DFT results

C$_{18}$H$_{14}$ClF$_{3}$O$_{2}$ (space group P2$_{1}$)
functional: r²SCAN+rVV10
mean Bader basin volume (C): 9.5 Å³
mean Bader basin volume (H): 6.7 Å³
mean Bader basin volume (O): 16.0 Å³
mean Bader basin volume (Cl): 30.7 Å³
mean Bader basin volume (F): 15.0 Å³

HfZrTiSe$_{6}$ (space group Cm), +1% axial strain in the [100] direction
functional: GAM
remark: doubtful: the gap is so narrow that the bands may be crossed or inverted
theoretical band gap: 0.05 eV

Rb$_{2}$KNiF$_{6}$ (space group I4/mmm)
functional: r²SCAN+U
energy of formation: -2.65 eV/atom

Ta2Mo2CN (space group Imm2)
functional: PBEsol
remark: without LO-TO splitting
top optical phonon: 709 cm-1

CoTe2I (space group P-1)
functional: r²SCAN+rVV10
interband ε2 (3 eV): 9.9
interband ε2 (5 eV): 4.7

B1 sodium fluoride, (111)-plane biaxial strain: +1.5%
functional: PBEsol
remark: doubtful
lowest optical phonon at the zone centre (negative if imaginary): 235.9 cm⁻¹

RhCu$_{2}$Al$_{4}$ (space group Cmmm), neutral Cu$_{\mathrm{Rh}}$ center, 42-atom cell, chemical potentials of the pure elements
functional: MACE-MPA-0 (machine-learned potential)
defect formation energy: 2.26 eV

C$_{8}$H$_{18}$N$_{3}$OP (space group P-1)
functional: r²SCAN+rVV10
bulk modulus: 11 GPa

ordered In$_{0.5}$Al$_{0.5}$P (space group P-4m2), (112) face, P termination above InAl
functional: r2SCAN
outer atoms move out from slab middle (P): 0.19 Å

Cs$_{3}$Pb$_{2}$Cl$_{7}$ (space group I4/mmm)
functional: r²SCAN+rVV10
electron mass (in the ab plane): 0.28 m_e
electron mass (along c): 6.6 m_e

LaPdGa (space group Imm2)
functional: HSE06
density of states within about 0.4 eV of the Fermi level: 0.524 states/eV per atom

IrSbP (space group P2$_{1}$/c)
functional: r2SCAN
elastic constant (C46): -29.6 GPa

YIrF$_{6}$ (space group R-3), O$_{\mathrm{F}}$ center, at the chemical potential limit most favorable to the defect
functional: r²SCAN with HSE06 band edges
remark: further charges may be stable
formation energy with Fermi level at valence band top (charge 0): 1.42 eV
formation energy with Fermi level at valence band top (charge -1): 3.70 eV

RuRh$_{2}$Ga$_{3}$ (space group P4/mmm)
functional: r2SCAN
highest phonon energy: 33 meV

Rb$_{2}$GaPu$_{3}$O$_{12}$ (space group C2/m)
functional: r²SCAN+U
energy above hull: 117 meV/atom
density: 6.34 g/cm³

WRu3 (space group P63/mmc)
functional: r2SCAN
bulk modulus: 335 GPa

Y4CoIn3 (space group P4/mmm)
functional: r2SCAN
colour CIELAB (L*): 77
colour CIELAB (a*): 1
colour CIELAB (b*): -5
colour CIELAB (C*): 5

zinc gallium selenide (ZnGa$_{2}$Se$_{4}$) (space group P-42m)
functional: LDA
remark: without LO-TO splitting
top optical phonon: 274 cm-1
measured: ZnGa2Se4 (alloy, I-42m): highest zone-centre phonon = 265.3 cm⁻¹ (Raman)

ZnPt$_{3}$O$_{6}$ (space group Cmmm), conduction electrons
functional: r²SCAN + SOC
remark: The undoped crystal's own electrons and holes change the coefficient by 10 μV/K or more up to 10²⁰ per cm³ at 600 K and up to 10²⁰ at 900 K, and the second set's often at heavier doping and lower temperature too. Those values, of which some even have their sign reversed, hang on the gap, and on giving electrons and holes the same relaxation time. r2SCAN usually makes a gap too narrow. HSE06 gives these bands a gap of 1.12 eV
Seebeck coefficient at 600 K (doping 1e+18 per cm³): 290 μV/K
Seebeck coefficient at 600 K (doping 1e+19 per cm³): 8 μV/K
Seebeck coefficient at 600 K (doping 1e+20 per cm³): -378 μV/K
Seebeck coefficient at 600 K (doping 1e+21 per cm³): -203 μV/K

RaSb2O6 (space group Cmcm)
functional: Boltzmann equation in r²SCAN
share of the lattice thermal conductivity that is tunnelling between modes at 300 K by the Boltzmann equation in r2SCAN: 7.17 %
ratio of the best direction's lattice thermal conductivity to the worst's at 300 K by the Boltzmann equation in r2SCAN: 2.15
lattice thermal conductivity in its worst direction at 300 K by the Boltzmann equation in r2SCAN: 4.26 W/(m K)
mean width of the phonons, as a share of their frequency, at 300 K by the Boltzmann equation in r2SCAN: 1.30 %
mean lattice thermal conductivity in r2SCAN at 300 K: 5.98 W/(m K)

InSe$_{3}$ (space group P1), Vac$_{\mathrm{Se}}$ center, site 1a: 0.98 0.73 0.35
functional: DD-RSH-CAM
remark: further charges may be stable
transition level above valence band (+2/+1): 0.10 eV
transition level below conduction band (+2/+1): 1.49 eV
transition level above valence band (+1/0): 0.40 eV
transition level below conduction band (+1/0): 1.18 eV

HgGeN$_{2}$ (space group Pna2$_{1}$)
functional: r2SCAN
shear modulus: 69 GPa
Young's modulus: 180 GPa

Sc2SbS (space group C2/m)
functional: HSE06
density of states within about 0.4 eV of the Fermi level: 0.361 states/eV per atom

non-crystalline GeSiS (atomic ratio Ge:Si:S = 39:11:50)
functional: r²SCAN+rVV10
remark: a learned potential made the glass; this method failed its lab check; its conductivities tend to be low
Allen-Feldman thermal conductivity at 300 K: 0.240 W/(m K)
thermal diffusivity at 300 K: 0.160 mm²/s

MnPdAu$_{2}$ (space group I-4m2)
functional: r2SCAN
resistivity times mean free path along worst axis: 15.9 ×10⁻¹⁶ Ω m²
spin polarisation of current: 37 %

Sc$_{2}$Cr$_{2}$Ge$_{2}$C (space group I4/mmm)
functional: r2SCAN
largest spin moment within a sphere: 2.12 μB
best other order less best altermagnet: -101 meV per magnetic atom

C11b Cr$_{2}$Al, Ge$_{\mathrm{Al}}$ center, 1/9 substitution
functional: PBEsol
density of states within about 0.4 eV of the Fermi level: 0.774 states/eV per atom

bismuth monotelluride (BiTe) (space group P-3m1)
functional: r²SCAN+rVV10
highest mode slope: 2.0 cm-1/GPa
highest mode Gruneisen parameter: 0.40
least Gruneisen parameter of modes from 50 cm-1: 0.0
bulk modulus: 30 GPa

RbCu$_{2}$Br$_{3}$ (space group Cmcm), neutral Cu$_{\mathrm{i}}$ center, 24-atom cell, chemical potentials of the pure elements
functional: LDA
remark: doubtful: it includes the strain energy of another functional's geometry
defect formation energy: 2.10 eV

Ru$_{4}$Al$_{3}$B$_{2}$ (space group P4/mmm), conduction electrons
functional: r²SCAN + SOC
remark: The undoped crystal's own electrons and holes change the coefficient by 10 μV/K or more up to 10²¹ per cm³ at 300 K, up to 10²¹ at 600 K and up to 10²¹ at 900 K, and the second set's often at heavier doping and lower temperature too. Those values, of which some even have their sign reversed, hang on the overlap, and on giving electrons and holes the same relaxation time. r2SCAN can close a real gap. HSE06 gives these bands no gap
Seebeck coefficient at 300 K (doping 1e+18 per cm³): 0 μV/K
Seebeck coefficient at 300 K (doping 1e+19 per cm³): 0 μV/K
Seebeck coefficient at 300 K (doping 1e+20 per cm³): 0 μV/K
Seebeck coefficient at 300 K (doping 1e+21 per cm³): 2 μV/K

In$_{2}$BiSe (space group I4$_{1}$/amd)
functional: r²SCAN+rVV10
mean Bader basin volume (In): 22.7 Å³
mean Bader basin volume (Bi): 34.1 Å³
mean Bader basin volume (Se): 30.0 Å³

Sn$_{4}$SbAs$_{2}$ (space group P1)
functional: HSE12s
remark: doubtful: it includes the strain energy of another functional's geometry
energy relative to the I-42m order: 14.69 meV/atom